Simulation summary

Calculations on monoclinic Mn2O3 (#15) with r2SCAN+U yield an atomic volume of 10 Å³/atom. Experimentally, Mn2O3 (Ia-3) has a volume of 10.43 Å³/atom (diffraction).
With hybrid DFT (HSE06), we obtain for rhombohedral HfTiCN (#160) an atomic volume of 11 Å³/atom.
Calculations on InGa2AlAs4 (P3m1) with GFN1-xTB (tight binding) yield an atomic volume of 24 Å³/atom.
Calculations on alpha-Ce3Al with DFT (r2SCAN) yield an atomic volume of 26 Å³/atom. In the lab, it shows a volume of 29.27 Å³/atom (diffraction).
With r2SCAN+rVV10, we obtain for monoclinic Li2PbGeTe4 (#8) an atomic volume of 30 Å³/atom.
Calculations on monoclinic RbNbOCl4 (#5) with r2SCAN+rVV10 yield an atomic volume of 25 Å³/atom.
Calculations on monoclinic CsSc4Se6 (#10) with DFT-PBEsol yield an atomic volume of 27 Å³/atom.
With AM05, we obtain for BaPdInSn (R3m) an atomic volume of 29 Å³/atom.
Calculations on monoclinic Y2LaScS6 (#12) with DFT-PBEsol yield an atomic volume of 22 Å³/atom.
With DFT (r2SCAN), we obtain for Mn4GeSe8 (R-3m) an atomic volume of 22 Å³/atom.
With DFT (r2SCAN), we obtain for tetragonal YRu2P2 (#139) an atomic volume of 16 Å³/atom.
With DFT (r2SCAN), we obtain for monoclinic Ba2LaV3O11 (#14) an atomic volume of 16 Å³/atom.